Formula, Space group, Case, Theory, Remark, Result, lab value
Ir(111)/Si3N4(10−10) (β-silicon nitride structure) interface, -, -, r2SCAN+rVV10, this method failed its lab check, work of separation (WoS) 2.40 J m⁻²; W_adh (upper limit 2 × metal surface energy) 2.40 J m⁻²; θc 100 °, -
Al5Sb3Se3, Pmm2, -, DFT-HSE06, -, calculated bandgap 1.4 eV, -
HfTi4Se8, R-3m, -, DFT-r2SCAN, -, μ0M 0.045 T; spin polarisation at the Fermi level 13 %, -
B2 YCd, Pm-3m, "(110) surface, ending in YCd over YCd", DFT-r2SCAN, -, workfunction 3.7 eV, -
"HgCdTe2(100) [zincblende (110)]/AgI(110), coincidence cell 2", -, -, r2SCAN+rVV10, -, work of separation (WoS) 0.55 J m⁻²; minimum atom–atom separation across the interface 2.71 Å; potential step due to the interface dipole -0.47 eV, -
La6RuRh2Pt, R3, -, DFT-r2SCAN, -, formation energy per atom -0.7 eV per atom, -
PdGeO4, C2/m, Pd-site Sm, DD-RSH-CAM, 4f levels left out, (1-/0) level relative to the valence band maximum 1.73 eV; (1-/0) level's depth below the conduction band minimum 2.35 eV, -
PaY3Tl4Te8, R-3m, -, r2SCAN+rVV10, -, Fermi-level density of states 0.18 per eV per atom, -
NiCr3O6H6Cl2, R-3m, -, r2SCAN+U, -, electric field gradient Vzz at Ni -0.60 ×10²¹ V/m²; quadrupole asymmetry parameter for nickel 0.00; magnitude of CQ(Ni) 2.34 MHz; highest zero-field quadrupole resonance frequency of the Ni nuclei 1.17 MHz; electric field gradient Vzz at Cr 1.72 ×10²¹ V/m²; quadrupole asymmetry parameter for chromium 0.25, -
Ni9Fe2Cr, P4/mmm, -, DFT-r2SCAN, -, formation energy per atom -0.1 eV per atom, -
NbPd3, Fmmm, -, rev-vdW-DF2, -, cell volume per atom 15 Å³ per atom, NbPd3 (I4/mmm): volume = 15.01 Å³/atom (diffraction)
Sn2Au2Sr, P4/nmm, at the lattice parameters of SrAu2Zn2, DFT (LDA), doubtful: it relaxed to a cell whose proportions differ from the given one's by over 8%, mean density of states in a window of roughly ±0.2 eV centred on EF 0.361 states/eV per atom, -
Mo15V, Cmmm, -, DFT-r2SCAN, -, C44 163 GPa; C55 102 GPa; C66 101 GPa, -
Al2MnI8, C2/m, -, r2SCAN+U+rVV10, -, energy offset ΔE to the next same-spin valence band 0.01 eV, -
NbTaTi2C4, P2/m, -, OFR2, -, mean density of states in a window of roughly ±0.2 eV centred on EF 0.307 states/eV per atom, -
TaO5As, Pnma, -, DFT-r2SCAN, -, number of electrons in occupied 2p states per O atom 4.9; barycentre of the filled part of the O 2p band referenced to the valence band edge Ev -2.54 eV, -